Calculations on Y2ZrRu (Imm2) with DFT (r2SCAN) yield an E_above_hull of 116 meV per atom, a cohesive energy of the solid of 5.30 eV per atom, a DOS at E_F of 0.83 per eV per atom, a γ_band of 7.80 mJ/(mol K²) and a ρ_calc of 6.36 g/cc.
With PET-OMAD-S (machine-learned potential), we obtain for HfPtSi (No. 62) a lowest zone-center optical phonon frequency (negative if imaginary) of 79.35 cm⁻¹, an isotropically averaged linear thermal expansion coefficient (TEC) at 300 K of 8.614 ppm/K, a macroscopic Grüneisen parameter at 300 K of 2.024, an isobaric heat capacity at 300 K of 69.39 J/(mol K) and an entropy at 298.15 K of 96.57 J/(mol K).
With PBEsol+DMFT, we obtain for RbTiBr3 (No. 194) (ε_biax = -2.4% in the (11-20) plane) a Sommerfeld coefficient of 46.260 mJ/(mol K²).
Calculations on Sr3Rh4Ge4 (No. 71) with DFT (r2SCAN) yield an E_above_hull of 50 meV per atom, a cohesive energy of the solid of 4.63 eV per atom, a DOS at E_F of 0.41 per eV per atom, a γ_band of 10.6 mJ/(mol K²) and a ρ_calc of 6.95 g/cc.
Calculations on KCuZrTeS2 (Cmcm) with r²SCAN+rVV10 yield an E_above_hull of 37 meV per atom, a cohesive energy of the solid of 4.56 eV per atom, a DOS at E_F of 0.06 per eV per atom, a γ_band of 0.84 mJ/(mol K²), a ρ_calc of 4.25 g/cc and a heat of formation with spin-orbit effects included of -1.276 eV per atom.
Calculations on Yb3Pt4 (No. 148) with DFT (r2SCAN) yield an E_above_hull of 65 meV per atom, a cohesive energy of the solid of 5.22 eV per atom, a DOS at E_F of 1.94 per eV per atom, a γ_band of 31.99 mJ/(mol K²), a ρ_calc of 15.48 g/cc and a heat of formation with spin-orbit effects included of -1.091 eV per atom.
Calculations on Zr4CoP (No. 124) with DFT (r2SCAN) yield an E_above_hull of 117 meV per atom, a cohesive energy of the solid of 5.76 eV per atom, a DOS at E_F of 0.88 per eV per atom, a γ_band of 12.42 mJ/(mol K²) and a ρ_calc of 6.78 g/cc.
With first-order quasi-harmonic phonons in HSE06 (with r²SCAN's k-mesh correction), we obtain for ScAlO3 perovskite (Pnma) a coefficient of linear thermal expansion α_L at 300 K, averaged over directions (HSE06 hybrid functional) of 7.3 ppm/K, an average linear CTE (300–1000 K, HSE06) of 9.1 ppm/K, a HSE06 Grüneisen parameter γ at 300 K of 1.53, a rate of pressure rise with temperature at constant volume (HSE06, 300 K) of 4.75 MPa/K, a B_Reuss at 300 K from HSE06 of 215.6 GPa and a constant-pressure heat capacity C_p at 300 K (HSE06) of 88.5 J/(mol K). In the lab, it shows a linear thermal expansion coefficient of 9 10⁻⁶/K (283 to 1373 K, high-temperature X-ray powder diffraction) and a bulk modulus of 218 GPa (isothermal equation of state from diffraction to 5.2 GPa).
With r²SCAN+rVV10, we obtain for amorphous B47Al33Si20 oxynitride with 45% N (remark: a learned potential made the glass) a vibrational entropy at 300 K of 1.36 k_B per atom and a vibrational zero-point energy of 116 meV per atom.
With PBEsol+DMFT, we obtain for LaY2Co2B2C3 (I4/mmm) a Sommerfeld coefficient of 19.07 mJ/(mol K²).
With DFT (r2SCAN), we obtain for V3CS3 (No. 11) an E_above_hull of 188 meV per atom, a cohesive energy of the solid of 5.30 eV per atom, a DOS at E_F of 0.24 per eV per atom, a γ_band of 3.92 mJ/(mol K²) and a ρ_calc of 4.35 g/cc.
With PBEsol+DMFT, we obtain for NbRh2Zn (No. 139) a Sommerfeld coefficient of 3.808 mJ/(mol K²).
With DFT (r2SCAN), we obtain for Mg7IrPt2 (P3m1) an E_above_hull of 61 meV per atom, a cohesive energy of the solid of 3.57 eV per atom, a DOS at E_F of 0.32 per eV per atom, a γ_band of 7.4 mJ/(mol K²), a ρ_calc of 6.63 g/cc and a heat of formation with spin-orbit effects included of -0.496 eV per atom.
With PBEsol+DMFT, we obtain for MgMoAu2 (P4/mmm) (on the lattice of MgMoIr2) a Sommerfeld coefficient of 4.104 mJ/(mol K²).
With DFT (r2SCAN), we obtain for Hf3Co (Imm2) an E_above_hull of 116 meV per atom, a cohesive energy of the solid of 6.04 eV per atom, a DOS at E_F of 0.80 per eV per atom, a γ_band of 7.52 mJ/(mol K²), a ρ_calc of 12.82 g/cc and a heat of formation with spin-orbit effects included of -0.095 eV per atom.
Calculations on Ba3Sc2O5Se (P4/mmm) with DFT (r2SCAN) yield a C_V at 50 K of 66 J/(mol K), a C_V at 100 K of 133 J/(mol K), a C_V at 200 K of 206 J/(mol K), a C_V at 298 K of 235 J/(mol K), a C_V at 600 K of 263 J/(mol K) and a C_V at 1000 K of 271 J/(mol K).
With DFT (r2SCAN), we obtain for KHC3O2 (No. 14) a phonon contribution to the entropy (T = 50 K) of 13.3 J/(mol K), a phonon contribution to the entropy (T = 100 K) of 38.5 J/(mol K), a phonon contribution to the entropy (T = 200 K) of 81.2 J/(mol K), a phonon contribution to the entropy (T = 298 K) of 114.8 J/(mol K), a phonon contribution to the entropy (T = 600 K) of 193.2 J/(mol K) and a phonon contribution to the entropy (T = 1000 K) of 265.3 J/(mol K).
Calculations on hexagonal Mn3Sn (P63/mmc) with DFT (r2SCAN) yield an average atomic volume at 300 K of 16.78 Å³ per atom, a density ρ at T = 300 K of 7.02 g/cc, a bulk modulus K_0 in the static approximation of 76 GPa, a bulk modulus of elasticity at 0 K of 74 GPa, a bulk modulus of elasticity at 300 K of 72 GPa and an isobaric heat capacity at 300 K of 99.2 J/(mol K). In experiments on it, the volume is 15.77 Å³/atom (diffraction) and the bulk modulus is 64.5 GPa (hexagonal kagome, antiferromagnetic, single crystal, 300 K, resonant ultrasound spectroscopy).
Calculations on PdO2 (R-3m) with r²SCAN+rVV10 yield a phonon contribution to the entropy (T = 50 K) of 3.0 J/(mol K), a phonon contribution to the entropy (T = 100 K) of 9.6 J/(mol K), a phonon contribution to the entropy (T = 200 K) of 26.7 J/(mol K), a phonon contribution to the entropy (T = 298 K) of 44.7 J/(mol K), a phonon contribution to the entropy (T = 600 K) of 87.6 J/(mol K) and a phonon contribution to the entropy (T = 1000 K) of 123.6 J/(mol K).
Calculations on ScPd2Ga4 (No. 166) with PBEsol+DMFT yield a Sommerfeld coefficient of 6.062 mJ/(mol K²).
Calculations on Ti5Pb (No. 65) with PBEsol+DMFT yield a Sommerfeld coefficient of 21.420 mJ/(mol K²).
Calculations on BaSc2Pt2 (I4/mmm) with DFT (r2SCAN) yield an E_above_hull of 57 meV per atom, a cohesive energy of the solid of 5.30 eV per atom, a DOS at E_F of 0.72 per eV per atom, a γ_band of 8.50 mJ/(mol K²), a ρ_calc of 8.40 g/cc and a heat of formation with spin-orbit effects included of -1.002 eV per atom.
Calculations on ZrPd2Si2 (No. 139) with PET-OMAD-S (machine-learned potential) yield a lowest zone-center optical phonon frequency (negative if imaginary) of 105.9 cm⁻¹, an isotropically averaged linear thermal expansion coefficient (TEC) at 300 K of 9.799 ppm/K, a macroscopic Grüneisen parameter at 300 K of 2.031, an isobaric heat capacity at 300 K of 113.85 J/(mol K) and an entropy at 298.15 K of 146.10 J/(mol K).
Calculations on Hf2Mn (No. 139) with PBEsol+DMFT yield a Sommerfeld coefficient of 14.988 mJ/(mol K²).
Calculations on HfNb2C2 (No. 166) (double counting: fixed, bands: pbesol, kelvin: 600) with PBEsol+DMFT at 600 K with a fixed double counting yield a magnetic-ion character at the poorer band edge in DMFT, set to 0 if gapless or if a wide band determines the gap of 0.00 % and an electronic heat capacity coefficient by DMFT of 3.40 mJ/(mol K²).
With DFT (r2SCAN), we obtain for SrNiOsP2 (No. 119) an E_above_hull of 19 meV per atom, a cohesive energy of the solid of 5.07 eV per atom, a DOS at E_F of 0.58 per eV per atom, a γ_band of 6.80 mJ/(mol K²), a ρ_calc of 7.46 g/cc and a heat of formation with spin-orbit effects included of -0.792 eV per atom.
With DFT (r2SCAN), we obtain for Ca5Pd6Ge6 (No. 229) an E_above_hull of 0.0 meV per atom, a cohesive energy of the solid of 4.25 eV per atom, a DOS at E_F of 0.30 per eV per atom, a γ_band of 12.1 mJ/(mol K²) and a ρ_calc of 6.26 g/cc.
Calculations on the Pd3In-based alloy with site fractions of 2/18 Cu on the Pd sublattice and 2/6 Sn on the In sublattice with DFT (r2SCAN) yield an excess volume relative to the pure elements of -10.3 %, a formation energy (E_form) of -0.492 eV/atom and a signed distance to the convex hull of competing phases (negative if stable) of 0.0061 eV/atom.
With PBEsol+DMFT, we obtain for RuNiCuGa (F-43m) a Sommerfeld coefficient of 13.748 mJ/(mol K²).
Calculations on GeSbTe glass (atomic ratio Ge:Sb:Te = 34:36:30) with r²SCAN+rVV10 (remark: a learned potential made the glass) yield a vibrational entropy at 300 K of 5.44 k_B per atom and a vibrational zero-point energy of 21.3 meV per atom.
Calculations on HfMoZr2Si4 (Pmmm) with PBEsol+DMFT yield a Sommerfeld coefficient of 11.312 mJ/(mol K²).
With DFT (r2SCAN), we obtain for LaCu2O4 (No. 88) a phonon contribution to the entropy (T = 50 K) of 9.1 J/(mol K), a phonon contribution to the entropy (T = 100 K) of 35.0 J/(mol K), a phonon contribution to the entropy (T = 200 K) of 93.8 J/(mol K), a phonon contribution to the entropy (T = 298 K) of 144.2 J/(mol K), a phonon contribution to the entropy (T = 600 K) of 252.0 J/(mol K) and a phonon contribution to the entropy (T = 1000 K) of 338.1 J/(mol K).